Computed values

r2SCAN meta-GGA gives the scandium platinum silicide ScPtSi (Pnma) a crystal density of 8.96 g/cm3, an energy relative to competing phases of -56 meV/atom, an atomization energy per atom of 6.06 eV atom⁻¹ and an electronic DOS g(EF) of 0.37 per eV per atom.
r2SCAN meta-GGA predicts that BaSrY2Pd4 intermetallic (Pmm2) has a volume of 25.9 A^3/atom.
DFT-LDA predicts that the zirconium vanadium carbide ZrVC2 (P4/mmm) has an elastic constant C13 of 112.3 GPa, an elastic constant C33 of 608.9 GPa, an elastic constant C44 of 168.4 GPa, a νH of 0.217, a longitudinal wave velocity of the polycrystalline aggregate of 8.959 km s⁻¹ and a transverse acoustic velocity vT in polycrystalline form of 5.389 km s⁻¹.
rVV10 predicts that a freestanding sheet of AsCl2PSn2 (Pm) (2-layer-thick film) has an energy of cleavage of 0.43 J/m2.
Boltzmann equation in PET-MAD, on a structure that the potential relaxed and DFT didn't predicts that Cs2Au2TiTe4 (P42/mcm) (temperature: 300) has a κC/(κP + κC) at 300 K (phonon BTE, ML potential) of 18 %, a 4ph share of the total scattering rate of heat-carrying phonons at 300 K (phonon BTE with an ML potential) of 12 % and a MLIP-BTE mean free path Λ50 at 50% thermal conductivity accumulation at 300 K of 15.7 nm.
GGA-PBE gives anti-CdI2-type dititanium monoxide a volume of 12.4 A^3/atom.
PET-OMat-S (machine-learned potential) predicts that AgMo3 intermetallic (P4/mmm) has an elastic constant C44 of 92.74 GPa, a νH of 0.346, a longitudinal wave velocity of the polycrystalline aggregate of 4.831 km s⁻¹, a transverse acoustic velocity vT in polycrystalline form of 2.343 km s⁻¹ and a ΘD (elastic) of 308.1 K.
r2SCAN meta-GGA predicts that Hf4CoP (P4/mcc) has a rigidity modulus of 52 GPa and an E-modulus of 140 GPa.
HSE06@PBE predicts that the yttrium indium nitride Y3InN4 (Cmmm) has a theoretical band-gap energy of 2.05 eV.
r2SCAN+rVV10 gives MoTc4 intermetallic (P-3m1) a heat of formation of 0.09 eV atom⁻¹.
r2SCAN+rVV10 gives the cesium rubidium copper selenide CsRbCu2Se2 (P21/m) a theoretical band-gap energy of 1.70 eV.
GGA-PBE gives Ga substituting for As in CoAs (Pnma) (1 in 16) a mean density of states in a window of roughly ±0.4 eV centred on EF of 0.537 states/eV per atom, a total spin magnetic moment of the cell of 2.751 Bohr magnetons and a largest single-site spin moment (m_max) of 0.210 Bohr magnetons.
r2SCAN+rVV10 predicts that ISbSr2 (Fd-3m) has a magnetization M of 0.00 μB per atom.
r2SCAN+rVV10 gives lithiated spinel lithium cobalt dioxide a maximum phonon frequency ω_max at the Gamma point (no NAC) of 625 cm^-1, a position of the strongest IR band of 553 cm^-1, a fraction of the total IR intensity in the strongest line of 56 %, an IR intensity of the strongest mode of 1301 km/mol per formula unit and a volume-normalised total infrared band strength of 73.91 km/mol per Å³. Experimentally, LiCoO2 (rhombohedral layered, R-3m) has a highest zone-centre phonon of 595 cm⁻¹ (Raman spectroscopy).
PET-OMAD-S (machine-learned potential) gives Au2CuIn intermetallic (P3m1) a Hill shear modulus of 22.12 GPa, an E_VRH of 62.48 GPa, an elastic constant C11 of 129.9 GPa, an elastic constant C12 of 102.3 GPa, an elastic constant C13 of 111.4 GPa and an elastic constant C33 of 182.6 GPa.
HSE06@PBE predicts that sodium indate (R-3m) (uniaxial strain ε = -2.25% along [0001]) has a theoretical band-gap energy of 3.59 eV. Experiment gives unstrained NaInO2 (rhombohedral delafossite, R-3m) a band gap of 3.9 eV (powder, diffuse reflectance spectroscopy).
r2SCAN meta-GGA predicts that CaMn2SnBi intermetallic (P3m1) has a highest magnetic moment on any atom of 4.24 Bohr magnetons, a spontaneous magnetization of 0.03 T, an abs(P(EF)) of 24 % and an energy by which FM order is favored over the best competing order of -57 meV per magnetic atom.
GGA-PBE gives InAl3P4 (R3m) (+0.75% biaxial strain in the (10-10) plane) a directionally averaged hole effective mass (harmonic mean) of 0.347 m_0, an energy relative to the unstrained structure of 1.155 meV/atom and a mean in-plane stress σ∥ (positive = tensile) of 1.125 GPa.
r2SCAN meta-GGA predicts that the rubidium sodium scandium oxide RbNaSc2O4 (C2/m) has a volume of 13.6 A^3/atom.
rev-vdW-DF2 gives anti-CdI2-type ditantalum carbide (P = 9 GPa) (remark: doubtful) a Fermi-surface average of vF of 4.285 10⁵ m/s.
r2SCAN meta-GGA predicts that FeO6P2 (I-42m) has a crystal density of 2.22 g/cm3 and an atomization energy per atom of 5.25 eV atom⁻¹.
r2SCAN meta-GGA predicts that SmPdAu2 intermetallic (P4/mmm) has a crystal density of 13.67 g/cm3 and an electronic DOS g(EF) of 0.454 per eV per atom.
r2SCAN meta-GGA predicts that ordered MnSe0.25S0.75 (P3m1) has a magnetization M of 0.00 μB per atom.
r2SCAN+rVV10 predicts that FLiMo2S4 (R-3m) has a crystal density of 4.44 g/cm3, an energy relative to competing phases of 34 meV/atom and an atomization energy per atom of 4.86 eV atom⁻¹.